First-principles data

Compound; Space group; System; Theory; Volume per atom [Å3/atom]; expt.
Sc2Ni2Rh4C; I4/mmm; -; DFT-r2SCAN; 13.2; -
chalcopyrite copper indium ditelluride; -; -; SOGGA; 29.2; volume = 29.33 Å³/atom (diffraction)
CuAgPtCo; Pmm2; -; HSE12s; 15.0; -
tungsten dioxydichloride (WO2Cl2); Cc; -; r²SCAN+D4; 20.9; -
CaNi2Si2; I4/mmm; -; r²SCAN+rVV10; 15.0; -
TaZr4Hf3N8; R-3m; -; DFT-r2SCAN; 11.7; -
HfTiW6; Cmmm; -; SOGGA; 16.0; -
RuFe; P63/mmc; -; DFT-r2SCAN; 12.9; -
zirconium(IV) sulfide (ZrS2); R-3m; -; SCAN+rVV10; 23.4; -
KNiBr3; Pnma; -; r²SCAN+U+rVV10; 26.0; -
AlZr2; I4/mcm; -; DFT-r2SCAN; 21.0; -
NiV2; Fmmm; -; DFT-PBEsol; 11.9; -
IrO3F; P21/c; -; r²SCAN+rVV10; 11.8; -
GaNb2; I4/mmm; -; DFT-r2SCAN; 17.1; -
Al3HoC3; P63/mmc; -; DFT-r2SCAN; 12.4; -
Bi3BaO4SeI; Pm; -; DFT-r2SCAN; 22.6; -
InAl4N2P3; R3m; +2% biaxial strain in the (0001) plane; optPBE-vdW; 18.3; -
NaAg2F3; Pmmn; -; DFT-r2SCAN; 13.7; -
Ni9Mn2Hf; P4/mmm; -; DFT-r2SCAN; 11.7; -
Al3Zr2; Fdd2; -3% biaxial strain parallel to (001); LAK; 18.2; -
Ag3Pd12Mg; P4/mmm; -; DFT-r2SCAN; 15.4; -
PtPdLa2Ge2N2; P-4m2; +0.8% [110] uniaxial strain; PET-OMat-S (machine-learned potential); 17.9; -
HgNaCsF6; P312; -; r²SCAN+SOC; 21.0; -
PtGeO3; P21/c; -; DFT-r2SCAN; 10.5; -